First-principles data

Task: estimate the r2SCAN+rVV10 with HSE06 band edges result for a vacant selenium site (Va_Se) in Cd₄Te₃Se in Pmm2, No. 25 (under the most favorable growth conditions for the defect) (remark: further charges may be stable).
Answer: ΔH_f (E_F = E_VBM + E_g/2) 1.39 eV

Task: estimate the r2SCAN result for TaMnFe in Imma, No. 74.
Answer: average volume per atom 14 A^3/atom

Q: What does r2SCAN+rVV10 give for Ag12Zn12PdIn11Se36 in Cm?
A: The magnetic moment per atom is 0.0 μB/atom.

Task: estimate the r2SCAN+U result for BaMnF₅ in P2₁2₁2₁, No. 19 (300 K).
Answer: lattice thermal conductivity along the a axis 0.92 W/(m K), lattice thermal conductivity κ_l in the b direction 1.0 W/(m K) and κ_L,c 1.1 W/(m K)

Q: What does LDA give for CoB (cobalt monoboride) in Pnma, No. 62 (+1.5% (100) biaxial strain)?
A: The electronic DOS in a window of about ±0.2 eV centered on the Fermi energy is 0.191 states/eV per atom.

Task: estimate the PET-OMat-S (machine-learned potential) result for MoMg6 in Fm-3m.
Answer: polycrystalline longitudinal sound velocity 5.794 km s⁻¹, transverse sound velocity v_t of the polycrystalline aggregate 3.481 km s⁻¹ and Debye temperature (elastic) 409.1 K

Q: What does r2SCAN give for LaSc(BO₃)₂ in R-3, No. 148?
A: The computed Kane parameter E_p for the transition across the lowest direct bandgap is 0.25 eV.

Task: estimate the r2SCAN result for Mg₂Pd₅Bi in I4/mmm, No. 139.
Answer: real dielectric function ε_1(633 nm) -8.3 and imaginary part of the dielectric function at 633 nm 21

Q: What does r2SCAN+DMFT at 600 K with a fixed double counting give for Fe₃IrSi₄ in R3, No. 146?
A: The magnetic-ion character at the poorer band edge in DMFT, set to 0 if gapless or if a wide band determines the gap is 0.00 %.

Q: What does HSE06 + SOC give for the junction between Al₀.₈₇₅Ga₀.₁₂₅Sb and In₀.₇₅Al₀.₀₆₂₅Ga₀.₁₈₇₅As on a (001) InAs substrate?
A: The E_c(second layer) - E_c(first layer) is -1.24 eV, the E_v(first layer) - E_v(second layer) is 0.229 eV, the computed band gap of the first layer is 1.36 eV and the computed band gap of the second layer is 0.344 eV.

Task: estimate the r2SCAN result for zircon lutetium vanadate.
Answer: bulk modulus K 152 GPa
Experiment gives it a bulk modulus of 147 GPa (powder, high-pressure X-ray diffraction in methanol-ethanol).

Q: What does LDA give for K₃Ta₂AsS₁₁ in Cc, No. 9?
A: The a is 14.038 Å, the unit-cell parameter b is 12.071 Å, the lattice parameter c is 9.178 Å and the unit-cell angle β is 100.24 °.